{"formula": "C₇H₁₆F₃NO₃S", "sg": "P1̄, No. 2", "xc": "DFT-HSE06", "computed E_g [eV]": 7.87}
{"formula": "silver nickel manganese sulfide (Ag₂NiMn₂S₆)", "sg": "C2/m, No. 12", "xc": "DFT-HSE06", "computed E_g [eV]": 1.06}
{"formula": "Y2MgPtO6", "sg": "P21/c", "xc": "DFT-HSE06", "computed E_g [eV]": 3.96}
{"formula": "CuGa₂O(SeO₃)₃", "sg": "Pmna, No. 53", "xc": "r²SCAN+U", "computed E_g [eV]": 1.99}
{"formula": "ordered Mg₀.₂₅Zn₀.₇₅S", "sg": "C2/m, No. 12", "xc": "LC-ωPBE", "computed E_g [eV]": 6.00, "experimental value": "Mg0.25Zn0.75S (alloy, P63mc): band gap 3.95 eV (film, 300 K, optical transmission)"}
{"formula": "Tl2YPaSe4", "sg": "P2/m", "xc": "DFT-HSE06", "computed E_g [eV]": 0.00}
{"formula": "PbBiSbO6", "sg": "P-31c", "xc": "DFT-r2SCAN", "computed E_g [eV]": 1.77}
{"formula": "ZnNiFeF6", "sg": "P42nm", "xc": "DFT-HSE06", "computed E_g [eV]": 3.22}
{"formula": "CaSnB2S6", "sg": "R-3", "xc": "DFT-HSE06", "computed E_g [eV]": 1.86}
{"formula": "ordered Sc₄Al₀.₅In₀.₅BiN₂", "sg": "Imm2, No. 44", "case": "+3% biaxial strain in the (001) plane", "xc": "DFT-HSE06", "computed E_g [eV]": 0.00}
{"formula": "ilmenite SnTiO₃", "case": "two-dimensional crystal, 2 layers", "xc": "GW (G0W0 from PBEsol)", "computed E_g [eV]": 3.28, "experimental value": "bulk SnTiO3 (R-3): band gap 1.82 eV (powder, diffuse reflectance)"}
{"formula": "ordered Zn₀.₇₅Cd₀.₂₅O", "sg": "Pmmm, No. 47", "xc": "DFT-HSE06", "computed E_g [eV]": 1.61, "experimental value": "Zn0.75Cd0.25O (alloy, P63mc): band gap 2.46 eV (film, near-band-edge luminescence)"}
{"formula": "sodium thorium plutonium fluoride (Na₂ThPuF₈)", "sg": "I4̄m2, No. 119", "xc": "r²SCAN+U", "computed E_g [eV]": 0.12}
{"formula": "Ir₂Zn₃Sn₅ intermetallic", "sg": "P4/mmm, No. 123", "xc": "DFT-r2SCAN", "computed E_g [eV]": 0.00}
{"formula": "Nb₂Ta₄Mo₃ intermetallic", "sg": "P3̄m1, No. 164", "case": "on the lattice of Nb2W4Mo3", "xc": "HISS", "computed E_g [eV]": 0.00}
{"formula": "YGe₁₅Si₂", "sg": "P3̄m1, No. 164", "xc": "DFT-PBEsol", "computed E_g [eV]": 0.00}
{"formula": "Cs4Sn3PbSb4", "sg": "P3m1", "xc": "DFT-r2SCAN", "computed E_g [eV]": 0.44}
{"formula": "BaSrNH", "sg": "P6₃mc, No. 186", "case": "on the lattice of BaCaNH", "xc": "DFT-HSE06", "computed E_g [eV]": 2.22}
{"formula": "Zr₂Cu₇ intermetallic", "sg": "C2/m, No. 12", "xc": "DFT-r2SCAN", "computed E_g [eV]": 0.00}
{"formula": "LaLu₀.₁₂₅Sc₀.₈₇₅O₃", "sg": "Pnma, No. 62", "case": "statistically disordered mixed crystal", "xc": "DFT-HSE06", "computed E_g [eV]": 5.86}
{"formula": "K2PdPuO6", "sg": "I4/mmm", "xc": "DFT-HSE06", "computed E_g [eV]": 0.00}
{"formula": "C₃₀H₈F₁₀N₄", "sg": "P1̄, No. 2", "xc": "DFT-HSE06", "computed E_g [eV]": 1.80}
{"formula": "CaPtGa4", "sg": "Cmcm", "xc": "DFT-r2SCAN", "computed E_g [eV]": 0.00}
{"formula": "ordered Hf₀.₂₅Zr₀.₂₅Ti₀.₅Te₂", "sg": "P2/m, No. 10", "case": "-2.25% uniaxial strain along [100], other dimensions held", "xc": "r²SCAN+D3(BJ)", "computed E_g [eV]": 0.00}
{"formula": "magnesium aluminum selenide (Mg₃Al₂Se₆)", "sg": "R3̄m, No. 166", "xc": "DD-r²SCANH with spin-orbit coupling", "computed E_g [eV]": 2.71}
{"formula": "cubic perovskite LAO", "case": "-1% biaxial strain in the (001) plane", "xc": "HSE06@PBE", "computed E_g [eV]": 4.95, "experimental value": "unstrained LaAlO3 (perovskite): band gap 5.6 eV (d-state bandgap)"}
{"formula": "yttrium indium selenide (YInSe₃)", "sg": "P3m1, No. 156", "xc": "DFT-HSE06", "computed E_g [eV]": 1.45}
{"formula": "B1 zinc(II) selenide", "xc": "HSE06+D3", "computed E_g [eV]": 0.00, "experimental value": "ZnSe (cubic, F-43m): band gap 2.67 eV (300 K)"}
{"formula": "Mn₃TeS₈", "sg": "R3̄m, No. 166", "xc": "DFT-HSE06", "computed E_g [eV]": 0.00}
{"formula": "Sr₂B₂S₅", "sg": "P1, No. 1", "xc": "r²SCAN+rVV10", "computed E_g [eV]": 2.93}
{"formula": "magnesium molybdenum fluoride (MgMoF₆)", "sg": "P3̄1c, No. 163", "case": "+1.6% biaxial strain in the (0001) plane", "xc": "HSE12s", "computed E_g [eV]": 2.78}
{"formula": "ordered Cs₀.₅Rb₁.₅Cd₂OTe₂", "sg": "P1, No. 1", "xc": "GW (G0W0 from r²SCAN)", "computed E_g [eV]": 2.56}